DFT results

With r2SCAN, we obtain for Ni2CoSc8 (space group #12) a theoretical density of 4.17 g/cm3, a formation energy with respect to competing phases of 3 meV per atom, an energy of cohesion of 4.44 eV/atom and a DOS at E_F of 0.81 per eV per atom.
Calculations on URb2B2O7 (space group #15) with r2SCAN yield an E_above_hull of 0.0 meV per atom, an energy of cohesion of 6.06 eV/atom, a theoretical density of 4.70 g/cm3 and a formation energy with SOC of -2.808 eV/atom.
With r2SCAN, we obtain for GaTi3C2 (space group #194) a phonon energy at 50% accumulation of the 77 K electrical resistivity of 12 meV.
Calculations on SnCs2O2 (space group #2) with HSE06 with spin-orbit coupling yield a conduction-band density of states mass m_d* on the n-type side of 0.90 mₑ and a calculated difference between the lowest direct and fundamental band gaps (E_dir − E_g) of 0.00 eV.
When CO2 (Pa-3) is measured, the density is 1.56 g/cm³ (solid, solid). With r²SCAN+rVV10, we obtain for carbon dioxide phase I an E_above_hull of 0.0 meV per atom, an energy of cohesion of 5.85 eV/atom and a theoretical density of 1.81 g/cm3.
With B1WC, we obtain for VTa3S10 (space group #6) a calculated bandgap energy of 1.6 eV.
Calculations on GaAuSr (space group #44) with r2SCAN yield a 44 component of the elastic stiffness tensor in Voigt notation of 29.5 GPa, a 55 component of the elastic stiffness tensor in Voigt notation of 28.8 GPa and a 66 component of the elastic stiffness tensor in Voigt notation of 22.4 GPa.
With r²SCAN+rVV10, we obtain for Mo(110) on Sn-ended Zr2SnC(0001) (211 MAX structure) a work of separation of 3.58 J/m², a work of adhesion (capped at twice the metal surface energy) of 3.58 J/m², a Young–Dupré contact angle of 86.4 ° and an interface distance d_int of 2.34 Å.
With r²SCAN+rVV10, we obtain for the monoclinic TaSe3(10-2)/rhombohedral LaCuO2(01-12) interface (remark: this method failed a lab check: work of separation) a work of separation of 0.23 J/m².
With r²SCAN+rVV10, we obtain for YFrSiS4 (space group #19) an average volume of francium atoms by Bader partitioning of 42.4 Å3, an average volume of yttrium atoms by Bader partitioning of 14.7 Å3, an average volume of silicon atoms by Bader partitioning of 5.4 Å3 and an average volume of sulfur atoms by Bader partitioning of 31.6 Å3.
With r²SCAN+SOC, we obtain for Ti3MnS6 (space group #148) a magnetic anisotropy constant K of -0.18 MJ/m³, a magneto-crystalline anisotropy energy E_MCA of -0.21 meV per magnetic atom and a total spin magnetisation (μ₀M_spin) of 0.20 T.
Experimentally, AgCuS (room-temperature orthorhombic (beta), Cmc21) has a band gap of 0.9 eV (optical diffuse reflectance). Calculations on AgCuS (copper silver sulfide) (space group #63) with HSE06 yield a calculated bandgap energy of 1.0 eV.
With HSE06, we obtain for Mo2Zn2Li2O9 (space group #165) a calculated direct gap E_g^dir of 3.57 eV, a calculated E_g (with SOC) of 3.54 eV, a theoretical density of 5.12 g/cm3 and a formation energy with respect to competing phases of 126 meV per atom.
With r2SCAN, we obtain for Sn3Ba2O8 (space group #186) a theoretical density of 5.75 g/cm3, a formation energy with respect to competing phases of 164 meV per atom and an energy of cohesion of 4.98 eV/atom.
Calculations on Ag6GeO8S (space group #141) with HSE06 yield a calculated direct gap E_g^dir of 0.78 eV, a calculated E_g (with SOC) of 0.78 eV and a calculated minimum direct band gap with spin-orbit coupling of 0.78 eV.
Calculations on a random alloy of La0.125Y0.875VO4 (space group I41/amd) with HSE06 yield a calculated bandgap energy of 4.5 eV.